Computed values

trirutile-type NiTa<sub>2</sub>O<sub>6</sub> by revTPSS => m<sub>spin</sub>(Ni) 1.59 Bohr magnetons; vs measured: ordered moment 1.6 μB (for Ni, 1.5 K, neutron powder diffraction)
NiPS3 (space group C2/m) by HSE06 hybrid DFT => m<sub>spin</sub>(Ni) 1.56 Bohr magnetons; vs measured: ordered moment 1.05 μB (for Ni, by neutron diffraction)
LaNiO2 (space group P4/mmm) by LAK => m<sub>spin</sub>(Ni) 1.19 Bohr magnetons
orthorhombic Ni<sub>3</sub>V<sub>2</sub>O<sub>8</sub> (space group Cmce) by B3LYP => m<sub>spin</sub>(Ni) 1.68 Bohr magnetons; vs measured: ordered moment 2.4 μB (single crystal, for Ni, 0.1 K, single-crystal neutron diffraction)
γ-Ni<sub>31</sub>Si<sub>12</sub> by r2SCAN+rVV10 => m<sub>spin</sub>(Ni) 0.00 Bohr magnetons